VASP (PBEsol) predicts that Nb-doped WS₂ (10^20.7 cm⁻³) grown at 1100 °C with an anion share of 0.9 has a log10 hole carrier concentration (cm-3) of 20.70 and a thermodynamic supersaturation of -0.229 eV.

DFT (PBE) predicts that L21 ScCu₂Al has a crystal density of 5.52 g cm⁻³, an E_compound − E_competing phases of -39 meV per atom, an atomisation energy per atom of 4.07 eV per atom and a DOS(E_F) of 0.40 per eV per atom.

r2SCAN meta-GGA predicts that Y2InAs (Pmmn) has a net spin moment of 0.05 Bohr magnetons per atom.

r2SCAN meta-GGA predicts that CaAl2Se4 (Cccm) has a crystal density of 3.83 g cm⁻³ and an atomisation energy per atom of 4.17 eV per atom.

DFT (PBE) predicts that orthorhombic stannic fluoride (F222) has a theoretical minimum direct band gap of 4.11 eV.

r2SCAN meta-GGA gives hexagonal NaFe₂Pt₃ (P6/mmm) a maximum local magnetic moment of 3.36 μB, a J_s of 0.84 T, a magnitude of the spin polarisation P at the Fermi energy of 59 % and a ferromagnetic stabilization energy relative to the lowest competing magnetic order of 17 meV per magnetic atom.

DFT (PBEsol) gives tetragonal Sn₂Si (I4₁/amd) a shear sound speed (polycrystalline) of 2.370 km/s and a Debye temperature from elastic constants of 276.4 K.

HSE06 hybrid DFT gives NiAs-type beryllium telluride (P6₃/mmc) a theoretical E_g of 0.00 eV. When BeTe (zinc blende, F-43m) is measured, the band gap is 2.8 eV (300 K, indirect, optical reflection).

DFT (PBEsol) predicts that tetragonal InGaN₂ (P4̄m2) has a lowest zone-center optical phonon frequency (negative if imaginary) of 91.10 cm⁻¹, a mean κ_lat (T = 300 K) of 66.01 W m⁻¹ K⁻¹, a κ_L perpendicular to c at 300 K of 74.56 W m⁻¹ K⁻¹, a c-axis lattice thermal conductivity at 300 K of 48.91 W m⁻¹ K⁻¹ and an average κ_L at 300 K (isotopically pure) of 69.74 W m⁻¹ K⁻¹.

HSE06 hybrid DFT gives ferroelectric LiTaO3 (R3c) a theoretical minimum direct band gap of 5.45 eV. In experiments on it, the smallest direct gap is 4.9 eV (298 K).

DFT (PBE) gives rock-salt lead monoselenide (Fm3̄m) a harmonic average of the effective mass of holes over crystal directions of 0.123 m_e. Measurements on it find a hole mass of 0.34 m_e (300 K).

LDA against the same mixture gives LuCCl (C2/m) (compare: mixture) an energy above the competing phase assemblage in the local-density approximation of 92 meV per atom.

DFT (PBE) gives hexagonal ZrTaN₂ (P6₃/mmc) a crystal density of 10.98 g cm⁻³, an E_compound − E_competing phases of 102 meV per atom, an atomisation energy per atom of 7.55 eV per atom and a DOS(E_F) of 0.47 per eV per atom.

r2SCAN meta-GGA predicts that antiperovskite MgCNi₃ has a near-Fermi-level density of states (DOS, window half-width ≈ 0.2 eV) of 0.839 states/eV per atom, a direction-averaged ω_p of 3.454 eV and a directionally averaged resistivity–mean free path product of 11.13 10⁻¹⁶ Ω m². Measurements on MgCNi3 (Pm-3m) find a plasma energy of 2.11 eV (polycrystal, 300 K, Drude-Lorentz fit to infrared conductivity).

r2SCAN meta-GGA predicts that tetragonal TiNi₆Si (P4/mmm) has a crystal density of 8.16 g cm⁻³, an E_compound − E_competing phases of 6 meV per atom, an atomisation energy per atom of 5.10 eV per atom and a DOS(E_F) of 0.31 per eV per atom.

r2SCAN meta-GGA predicts that orthorhombic yttrium sulfofluoride (Pnma) has a theoretical minimum direct band gap of 2.90 eV.